First-principles data

[DFT-r2SCAN] RbCrTeO6 (P312, trigonal): electron effective mass = 37.00 m_e
[GW (G₀W₀@r²SCAN)] CdZnSe2 (Cm): computed direct gap Eg^dir = 2.08 eV, quasiparticle weight at the valence band maximum = 0.78, quasiparticle residue at the bottom of the conduction band = 0.81, computed SOC-corrected band gap = 1.98 eV, computed smallest same-k valence-to-conduction gap with SOC = 1.98 eV; vs expt.: CdZnSe2 (alloy, F-43m): band gap = 2.1 eV (experimental value quoted from Adachi's 2009 compilation)
[r²SCAN with HSE06 band edges] Sr2LaGaO5 (Fmmm, orthorhombic), Mg replacing Ga (MgGa): E(0/-) - E_VBM = 0.84 eV, E_CBM - E(0/-) = 4.15 eV
[DFT-r2SCAN] La3Pd2Cu9 (Immm, orthorhombic): optical dielectric constant (real part, 633 nm) = -4.0, absorptive part ε2 of the complex permittivity for 633 nm light = 15